| Compound | Space group | System | Functional | Result | expt. |
|---|---|---|---|---|---|
| TiTaCu2Ge4 | No. 99 | - | r2SCAN | shear elastic modulus 88.4 GPa; Young modulus 220 GPa; Poisson's ratio 0.25; mass density 8.99 g/cm³; inverse volume compressibility 143 GPa; A^U 0.27 | - |
| Ba3Gd2O7 | No. 139 | - | r2SCAN | shear elastic modulus 49.3 GPa; Young modulus 126 GPa; Poisson's ratio 0.28; mass density 6.52 g/cm³; inverse volume compressibility 94.9 GPa; A^U 0.18 | - |
| CaBi2O6 | No. 162 | - | r2SCAN+rVV10 | shear elastic modulus 45 GPa; Young modulus 117 GPa | - |
| ZrCuGa2 | No. 63 | - | r2SCAN | shear elastic modulus 50.2 GPa; Young modulus 133 GPa; Poisson's ratio 0.32; mass density 7.66 g/cm³; inverse volume compressibility 124 GPa; A^U 4.2 | - |
| UH12C8O6 | No. 2 | - | r2SCAN+rVV10 | shear elastic modulus 18.9 GPa; Young modulus 47.8 GPa; Poisson's ratio 0.26; mass density 3.07 g/cm³; inverse volume compressibility 18.5 GPa; A^U 17 | - |
| Ti2W3N6 | No. 193 | - | r2SCAN | shear elastic modulus 181 GPa; Young modulus 449 GPa | - |
| cerussite (lead carbonate) | - | - | r2SCAN | shear elastic modulus 22.9 GPa; Young modulus 61.5 GPa; Poisson's ratio 0.34; mass density 6.58 g/cm³; inverse volume compressibility 61.2 GPa; A^U 0.56 | density = 6.55 g/cm³ (cerussite, aragonite type, specific gravity), bulk modulus = 63 GPa (powder, high-pressure X-ray diffraction) |
| TiCrAs | No. 189 | - | r2SCAN | shear elastic modulus 74 GPa; Young modulus 183 GPa | - |
| Pd9Au2Zn | No. 123 | - | r2SCAN | shear elastic modulus 43.7 GPa; Young modulus 121 GPa; Poisson's ratio 0.38; mass density 12.9 g/cm³; inverse volume compressibility 175 GPa; A^U 1.4 | - |
| Ba2AgAuP2 | No. 187 | - | r2SCAN+rVV10 | shear elastic modulus 38.7 GPa; Young modulus 96.3 GPa; Poisson's ratio 0.25; mass density 6.95 g/cm³; inverse volume compressibility 61.8 GPa; A^U 0.15 | - |
| Sc2Rh3Al | No. 65 | - | r2SCAN | shear elastic modulus 75.6 GPa; Young modulus 197 GPa; Poisson's ratio 0.30; mass density 7.66 g/cm³; inverse volume compressibility 167 GPa; A^U 0.11 | - |
| Fe6ZnInN2 | C2/m | - | r2SCAN+rVV10 | shear elastic modulus 77 GPa; Young modulus 200 GPa | - |
| BaMg3GeN4 | No. 8 | - | r2SCAN | shear elastic modulus 74.7 GPa; Young modulus 184 GPa; Poisson's ratio 0.23; mass density 4.58 g/cm³; inverse volume compressibility 113 GPa; A^U 0.11 | - |
| B1 yttrium bismuthide | - | - | r2SCAN | shear elastic modulus 36 GPa; Young modulus 90 GPa | - |
| Ca2AgO3 | C2/m | - | r2SCAN | shear elastic modulus 58 GPa; Young modulus 148 GPa | - |
| Y2AlTeSeBr3Cl2 | C2/c | - | r2SCAN | shear elastic modulus 5 GPa; Young modulus 13 GPa | - |
| Mg4Fe7In(SO4)8F8 | No. 2 | - | r2SCAN+U | shear elastic modulus 33 GPa; Young modulus 85 GPa | - |
| CdO (cadmium oxide) | No. 225 | - | r2SCAN+rVV10 | shear elastic modulus 55 GPa; Young modulus 148 GPa | - |
| YCrWO6 | P-31c | - | r2SCAN+U | shear elastic modulus 75.6 GPa; Young modulus 197 GPa; Poisson's ratio 0.30; mass density 6.38 g/cm³; inverse volume compressibility 161 GPa; A^U 0.46 | - |
| Sr2NiSbN | P4/mmm | - | r2SCAN | shear elastic modulus 40.1 GPa; Young modulus 100 GPa; Poisson's ratio 0.25; mass density 5.36 g/cm³; inverse volume compressibility 62.3 GPa; A^U 0.97 | - |
| Ag2Ni3F8 | No. 12 | - | r2SCAN+U | shear elastic modulus 16.1 GPa; Young modulus 44.8 GPa; Poisson's ratio 0.39; mass density 5.11 g/cm³; inverse volume compressibility 66.6 GPa; A^U 1.2 | - |
| Li7W5O16 | No. 1 | - | r2SCAN+U+rVV10 | shear elastic modulus 57 GPa; Young modulus 143 GPa | - |
| Y5SiBi4 | No. 87 | - | r2SCAN+rVV10 | shear elastic modulus 31.5 GPa; Young modulus 80.9 GPa; Poisson's ratio 0.28; mass density 7.28 g/cm³; inverse volume compressibility 62.1 GPa; A^U 2.0 | - |
| Ti3Ni20B6 | No. 225 | - | r2SCAN | shear elastic modulus 101 GPa; Young modulus 266 GPa; Poisson's ratio 0.32; mass density 8.09 g/cm³; inverse volume compressibility 247 GPa; A^U 0.00 | - |
| CrOCl (chromium(III) oxychloride) | No. 59 | - | r2SCAN+U+rVV10 | shear elastic modulus 35.7 GPa; Young modulus 86.6 GPa; Poisson's ratio 0.21; mass density 3.62 g/cm³; inverse volume compressibility 31.4 GPa; A^U 5.9 | density = 3.5 g/cm³, bulk modulus = 29 GPa (orthorhombic FeOCl-type layered ambient phase, single crystal, single-crystal x-ray diffraction in diamond anvil cell) |
| RuZn6 | No. 225 | non-spin-polarized | r2SCAN | shear elastic modulus 54.7 GPa; Young modulus 143 GPa | - |
| BaCo2F6 | P-31m | - | r2SCAN+U | shear elastic modulus 21.0 GPa; Young modulus 57.3 GPa; Poisson's ratio 0.36; mass density 4.33 g/cm³; inverse volume compressibility 68.6 GPa; A^U 1.6 | - |
| BaCu6P2 | No. 123 | - | r2SCAN | shear elastic modulus 32.8 GPa; Young modulus 86.9 GPa; Poisson's ratio 0.33; mass density 6.69 g/cm³; inverse volume compressibility 83.5 GPa; A^U 3.0 | - |
| Mn6AlGe | No. 12 | - | r2SCAN | shear elastic modulus 58 GPa; Young modulus 139 GPa | - |
| AcH2 | Fm-3m | - | r2SCAN | shear elastic modulus 32.9 GPa; Young modulus 82.7 GPa; Poisson's ratio 0.26; mass density 7.34 g/cm³; inverse volume compressibility 56.5 GPa; A^U 1.1 | density = 8.35 g/cm³ (fcc) |
| SrSiP2 | No. 122 | - | r2SCAN | shear elastic modulus 29.4 GPa; Young modulus 76.0 GPa; Poisson's ratio 0.29; mass density 3.21 g/cm³; inverse volume compressibility 53.2 GPa; A^U 0.81 | - |
| Co2Ni | Cmcm | - | r2SCAN | shear elastic modulus 104 GPa; Young modulus 271 GPa; Poisson's ratio 0.30; mass density 9.23 g/cm³; inverse volume compressibility 227 GPa; A^U 0.20 | - |